Within r2SCAN meta-GGA, LaAg [Cmcm, #63] is found to have an asymptotic Curie temperature of 18 K.

hcp Y [P6$_{3}$/mmc, #194] was studied in MS2, where its compressional wave velocity v$_{p}$ equals 4.32 km s⁻¹, its shear-wave speed equals 2.61 km s⁻¹ and its Θ$_{D}$ equals 267 K. When it is measured, the longitudinal speed of sound is 4.38 km/s, the transverse speed of sound is 2420 m/s (α) and the Debye temperature is 256 K (low temperature).

Within HSE06 hybrid DFT, Na$_{3}$Ca$_{2}$TaO$_{6}$ [Fddd, #70] is found to have a calculated min. direct gap of 6.01 eV, a ρ$_{calc}$ of 4.62 g cm⁻³ and a decomposition energy (negative if stable) of -20 meV per atom.

Within DFT-LDA, VTe$_{2}$ [P-3m1, #164] (remark: doubtful) is found to have a lowest zone-center optical phonon frequency (negative if imaginary) of 111.9 cm-1.

Au$_{14}$SnGe [Amm2, #38] was studied in r2SCAN meta-GGA, where its bulk resistivity times mean free path along the axis where the product is largest equals 14.0 ×10⁻¹⁶ Ω m².

Within r2SCAN meta-GGA, Ni$_{3}$CuC [Pm-3m, #221] is found to have an unscreened Drude plasma energy of 3.41 eV, a position of the lowest plasmon resonance of 16.37 eV, a localized surface plasmon resonance quality factor −ε$_{1}$/ε$_{2}$ at 633 nm of 0.06, a total solar absorptance of an opaque surface of 40 %, a luminous transmittance T$_{lum}$ for a 10 nm thin film of 28 % and a mean imaginary part of the interband dielectric function from 800 to 2500 nm of 48.

Within r2SCAN meta-GGA, Ca2LaAu2 [P21/m] is found to have a bulk resistivity times mean free path along the axis where the product is largest of 38.6 ×10⁻¹⁶ Ω m².

Within r2SCAN meta-GGA, Ag4TeO5 [I4/m] is found to have a B$_{0}$ of 93 GPa.

TiMn$_{2}$Rh$_{3}$ [Cmmm, #65] was studied in r2SCAN meta-GGA, where its Ti 3d orbital occupancy per atom equals 2.7, its band center ε_3d − E$_{F}$ of occupied Ti states equals -2.81 eV, its Mn 3d orbital occupancy per atom equals 5.5, its band center ε_3d − E$_{F}$ of occupied Mn states equals -2.75 eV, its Rh 4d orbital occupancy per atom equals 8.4 and its band center ε_4d − E$_{F}$ of occupied Rh states equals -2.86 eV.

Within HSE06 hybrid DFT, kagome FeSn is found to have a calculated VBM–CBM gap of 0.0 eV. Experimentally, it has a band gap of 0 eV (metallic, no gap).

VPS$_{4}$ [P-1, #2] was studied in r²SCAN+rVV10, where its exfoliation energy (E$_{exf}$) equals 16.5 meV Å⁻², its E$_{exf}$ equals 51 meV per atom, its IE (monolayer) equals 6.06 eV and its electron affinity of the monolayer equals 4.63 eV.

Within r2SCAN meta-GGA, GdWN$_{3}$ [P2$_{1}$/m, #11] is found to have a heat of formation of -1.2 eV/atom.

Na$_{2}$O [R-3m, #166] was studied in DFT (PBEsol), where its V/N equals 17 Å^3/atom. Measurements on Na2O (Fm-3m) find a volume of 14.25 Å³/atom (diffraction).

Within DFT (PBEsol), Au$_{5}$NiBi [P4/mmm, #123] is found to have a heat of formation of 0.1 eV/atom.

Within r²SCAN+rVV10 with HSE06 band edges, tetragonal ZnGeP$_{2}$(110) on a cubic PbTiO$_{3}$(110) substrate is found to have a valence band step from the substrate to the film of 1.84 eV and a conduction band step from the substrate to the film of 1.01 eV.

Bi vacancy in BiIn3S4 [Cc] was studied in HSE06 hybrid DFT (remark: further charges may be stable), where its transition level (1+/1-) above E$_{v}$ equals 1.03 eV and its transition level (1+/1-) below E$_{c}$ equals 0.17 eV.

Within r2SCAN meta-GGA, CaY$_{2}$ZrAs$_{4}$ [P2/m, #10] is found to have an Y 4d orbital occupancy per atom of 2.0, a Zr 4d orbital occupancy per atom of 2.7, an As 4s orbital occupancy per atom of 1.6, a band center ε_4s − E$_{F}$ of occupied As states of -10.36 eV, an As 4p orbital occupancy per atom of 4.1 and a band center ε_4p − E$_{F}$ of occupied As states of -2.25 eV.

Within r2SCAN meta-GGA, YIr$_{2}$Si [I4$_{1}$/amd, #141] is found to have a modulus of rigidity of 73.0 GPa, a Young's modulus of 194 GPa, a negative ratio of transverse to axial strain of 0.33, a ρ$_{calc}$ of 11.7 g cm⁻³, a hydrostatic bulk modulus of 188 GPa and an A$_{U}$ of 0.29.

Within r2SCAN meta-GGA, Ag8Al3 [C2/m] is found to have a mean imaginary part of the interband dielectric function from 800 to 2500 nm of 18.

Within r²SCAN+rVV10 with HSE06 band edges, P4/mmm NbRu(101) on I4/mmm Ba3In2O6(001) (remark: this method failed a lab check: a barrier's change between two metals on one substrate) is found to have a Schottky barrier Φ$_{n}$ of 0.0171 eV and a Schottky barrier Φ$_{p}$ of 2.10 eV.

Within r2SCAN meta-GGA, Hf6NiGa2 [P-62m] is found to have a B$_{0}$ of 129 GPa.

Within r²SCAN+rVV10, Cs$_{2}$AgSbCl$_{6}$ double perovskite [Fm-3m, #225] is found to have a pressure derivative of the band gap of -71.4 meV/GPa, a calculated hydrostatic deformation potential of the gap (dE_g/dlnV) of 2.30 eV, a calculated a$_{V}$ (lowest direct gap) of 0.56 eV and a hydrostatic bulk modulus of 32.2 GPa.

Within r2SCAN meta-GGA, SrMgPdZn [R3m, #160] is found to have an absolute value of eQV_zz/h at the magnesium nucleus of 13.4 MHz, a highest NQR transition frequency for Mg of 4.01 MHz, a V$_{zz}$ at the Pd nucleus of 6.38 ×10²¹ V/m², an EFG asymmetry (Pd) of 0.00, an absolute value of eQV_zz/h at the palladium nucleus of 102 MHz and a highest NQR transition frequency for Pd of 30.5 MHz.

Within r2SCAN meta-GGA, ScMg2Pd3 [Cmmm] is found to have an electronic density of states at the Fermi level N(E$_{F}$) of 0.43 per eV per atom.

Within r²SCAN+rVV10, Cs$_{2}$HgTl$_{2}$Te$_{2}$ [C2/m, #12] is found to have a shortest Tl–Te distance of 3.15 Å, a shortest Hg–Tl distance of 3.21 Å and a shortest Cs–Hg distance of 3.73 Å.

Zr$_{12}$TiZn$_{3}$ [P4/mmm, #123] was studied in r2SCAN meta-GGA, where its bulk resistivity times mean free path along the axis where the product is largest equals 24.0 ×10⁻¹⁶ Ω m².

Within r2SCAN meta-GGA, the 193Ir Mössbauer resonance in BaSr$_{6}$Ir [C2/c, #15] is found to have an isomer shift at Ir nuclei with respect to a metallic Ir absorber of 2.97 mm/s.

Within r2SCAN meta-GGA, LaPt$_{3}$Ge [P4mm, #99] is found to have an unscreened Drude plasma energy of 4.42 eV, a smallest eigenvalue of the unscreened plasma frequency tensor of 3.98 eV, a position of the lowest plasmon resonance of 12.89 eV, a localized surface plasmon resonance quality factor −ε$_{1}$/ε$_{2}$ at 633 nm of 0.35, a total solar absorptance of an opaque surface of 41 % and a luminous transmittance T$_{lum}$ for a 10 nm thin film of 27 %.

NaYAs$_{2}$O$_{7}$ [C2, #5] (+2% axial strain along [100] at fixed cross-section) was studied in r²SCAN+D3(BJ)-ATM, where its ⟨ε$_{∞}$⟩ equals 2.880 and its directionally averaged long-wavelength refractive index equals 1.697.

KTaO$_{2}$ [P6$_{3}$/mmc, #194] was studied in DFT-LDA, where its heat of formation equals -2.6 eV/atom.

Within r2SCAN meta-GGA, LaPtO3 [Pbcm] is found to have an average Bader charge of La of 2.20 e, an average Bader charge of Pt of 1.12 e and an average Bader charge of O of -1.11 e.

Within HSE06 hybrid DFT, Cs2WBr2Cl4 [I4/mmm] is found to have a calculated min. direct gap of 1.40 eV.